magnesium molybdate (Cmcm) by HSE → calculated smallest valence-to-conduction band gap at the same k-point 5.445 eV [expt.: MgMoO4 (C2/m): band gap = 4.97 eV (single crystal, optical absorption edge)]
Y3CuSe6 (P-1), +2% uniaxial strain along [001] by HISS (remark: doubtful) → calculated smallest valence-to-conduction band gap at the same k-point 0.669 eV
CaMgS2 (Cmcm) by HSE → calculated smallest valence-to-conduction band gap at the same k-point 4.065 eV
ScGeSbSe4 (R3m) by HLE17 → calculated smallest valence-to-conduction band gap at the same k-point 0.490 eV
CdZn2STe2 (I-4m2), (100) surface, 4.2 Å film by rMS-RPBEl → calculated smallest valence-to-conduction band gap at the same k-point 1.803 eV
SrAg6F8 (R-3), -3% uniaxial strain along [1-100] by RS-DDH → calculated smallest valence-to-conduction band gap at the same k-point 3.374 eV
Rb4AgH5 (R-3m) by HSE → calculated smallest valence-to-conduction band gap at the same k-point 2.601 eV, hole effective mass (harmonic mean over directions) 1.300 m₀
ordered W0.75Mo0.25Se2 (P-6m2), (0001) biaxial strain, ε = -2.4% by PBE0 → calculated smallest valence-to-conduction band gap at the same k-point 2.757 eV
SrBi2O6 (P-31m), (10-10) biaxial strain, ε∥ = +4.5%, ε⊥ = 0 by r²SCAN → calculated smallest valence-to-conduction band gap at the same k-point 1.656 eV
rhenium ditelluride (P-1), two-dimensional crystal, thickness 1 layer by HSE12 → calculated smallest valence-to-conduction band gap at the same k-point 1.896 eV
KMg4SbBi2 (P4/mmm), [001] axis strained uniaxially by +2.4% by GGA-PBEsol → calculated smallest valence-to-conduction band gap at the same k-point 0.757 eV
Ga2Al2B3N7 (Imm2) by HSE → calculated smallest valence-to-conduction band gap at the same k-point 4.441 eV